Computed values

trigonal cadmium mercury zinc telluride (Cd2HgZn3Te6) [No. 156] by r2SCAN -> formation energy -0.48 eV per atom
tetragonal copper zinc indium selenide (CuZn2InSe4) [No. 121] by r2SCAN+rVV10 -> formation energy -0.68 eV per atom
MoRe2B4 [Immm] by PET-OMat-S (machine-learned potential) -> formation energy -0.18 eV per atom
monoclinic Sn5GeSiC [No. 6] by PET-OMAD-S (machine-learned potential) -> formation energy 0.36 eV per atom
SrPdCu4 [P-6m2] by r2SCAN+SOC -> formation energy -0.20 eV per atom
monoclinic gallium tantalum oxide (Ga2TaO3) [No. 7] by r2SCAN -> formation energy -2.04 eV per atom
monoclinic cesium rubidium potassium fluoride (CsRb2K3F6) [No. 12] by r2SCAN -> formation energy -2.88 eV per atom
Ti2PtCu3 [Fddd] by r2SCAN -> formation energy -0.34 eV per atom
Ti4S2Se5Te [P3m1] by PET-OMat-S (machine-learned potential) (remark: doubtful: it includes the strain energy of another functional's geometry) -> formation energy -1.10 eV per atom
monoclinic MoSe3 (molybdenum triselenide) [No. 3] by r2SCAN+rVV10 -> formation energy -0.52 eV per atom
monoclinic C10H16O3 [No. 4] by r2SCAN+rVV10 -> formation energy -0.33 eV per atom
orthorhombic bismuth iridium oxide (BiIr2O7) [No. 41] by r2SCAN+rVV10 -> formation energy -0.93 eV per atom
TlPbI2Br [Cmcm] by r2SCAN+rVV10 -> formation energy -0.83 eV per atom
Tl2PdSe2 [Pbam] by r2SCAN+rVV10 -> formation energy -0.43 eV per atom
tetragonal Y6Sc2Zn intermetallic [No. 136] by r2SCAN -> formation energy 0.00 eV per atom
triclinic cesium manganese vanadium oxide (Cs3Mn3V4O16) [No. 2] by r2SCAN+U -> formation energy -2.33 eV per atom
tetragonal Bi2DyO4Br [No. 123] by r2SCAN -> formation energy -2.19 eV per atom
KCu2Se2 [I4/mmm] by r2SCAN -> formation energy -0.65 eV per atom
monoclinic HfZrAl3 intermetallic [No. 5], 4 + 4 superlattice by MACE-MPA-0 (machine-learned potential) -> formation energy -0.47 eV per atom
K3Bi3Ti4V2O18 [Pm] by r2SCAN -> formation energy -2.54 eV per atom
monoclinic SrCa4Pd2 intermetallic [No. 11] by r2SCAN -> formation energy -0.42 eV per atom
orthorhombic Cs3ZnSn4 intermetallic [No. 59] by r2SCAN -> formation energy -0.31 eV per atom
trigonal thallium plutonium vanadium chloride (TlPuVCl6) [No. 163] by r2SCAN+U+rVV10 -> formation energy -1.83 eV per atom
monoclinic In2Ge2S7 [No. 12] by PBEsol -> formation energy -0.25 eV per atom
orthorhombic MgPtZn intermetallic [No. 74] by r2SCAN -> formation energy -0.68 eV per atom
tetragonal SrMg4Cu2 intermetallic [No. 136] by r2SCAN -> formation energy -0.07 eV per atom
hexagonal aluminum lithium silver oxide (Al2LiAgO4) [No. 187] by PBEsol -> formation energy -2.34 eV per atom
AgAl5 [P63/mmc] by r2SCAN -> formation energy 0.00 eV per atom
tetragonal Zr2Ni2Al intermetallic [No. 127] by r2SCAN -> formation energy -0.58 eV per atom
tetragonal silver uranium oxide (Ag3UO4) [No. 139] by PBEsol -> formation energy -1.30 eV per atom
beta-K3AlF6 [I4/m] by PET-OMat (a learned potential that was trained on PBE), at its own relaxed structure and not DFT's -> formation energy -3.16 eV per atom; vs observed: K3AlF6 (I41/a): formation enthalpy = -795 kcal/mol (298 K)
A15 GaCr3 by r2SCAN+D4 -> formation energy -0.01 eV per atom; vs observed: formation enthalpy = -47.1 kJ/mol (by high-temperature direct synthesis calorimetry)